As measured, LiMn2O4 (Fd-3m, Z = 8, diffraction) is found to have a unit cell volume of 559 Å³.
SnO2 (rutile, P42/mnm, 6 atoms per cell, 299 K, X-ray diffraction) was studied experimentally, and its unit cell volume equals 71.57 Å³.
DyTc2 (MgZn2 type (C14), P63/mmc, Z = 4) was studied experimentally, and its unit cell volume equals 220.1 Å³.
As measured, USb (NaCl type, Fm-3m, 8 atoms per cell) is found to have a unit cell volume of 238.8 Å³.
As measured, CoGa (B2, Pm-3m, Z = 1) is found to have a unit cell volume of 23.76 Å³.
SrHg3 (Ni3Sn type, P63/mmc, 8 atoms per cell) was studied experimentally, and its unit cell volume equals 208.8 Å³.
KBe2BO3F2 (R-3c, hexagonal axes, Z = 6, 298 K, diffraction) was studied experimentally, and its unit cell volume equals 635.4 Å³.
As measured, CePt2 (C15, Fd-3m, 24 atoms per cell) is found to have a unit cell volume of 461 Å³.
BaCo2P2O8 (R-3, hexagonal axes, 39 atoms per cell, 298 K, diffraction) was studied experimentally, and its unit cell volume equals 474 Å³.
GeO2 (P42/mnm, Z = 2, diffraction) was studied experimentally, and its unit cell volume equals 55.33 Å³.
As measured, Ge4Se9 (Pca21, Z = 4, 291 K, diffraction) is found to have a unit cell volume of 1505 Å³.
HC4Br2NO2 (P21/c, Z = 4, 298 K, diffraction) was studied experimentally, and its unit cell volume equals 637.7 Å³.
C18H16MnN5O4 (P-1, Z = 1, 296 K, diffraction) was studied experimentally, and its unit cell volume equals 438.1 Å³.
LiMoAsO6 (Pna21, 36 atoms per cell, diffraction) was studied experimentally, and its unit cell volume equals 409.9 Å³.
As measured, Fe8N (tetragonal, I4/mmm, 18 atoms per cell, metastable phase, also written Fe16N2) is found to have a unit cell volume of 205.9 Å³.
Gd3Sb5O12 (I-43m, Z = 4, diffraction) was studied experimentally, and its unit cell volume equals 1344 Å³.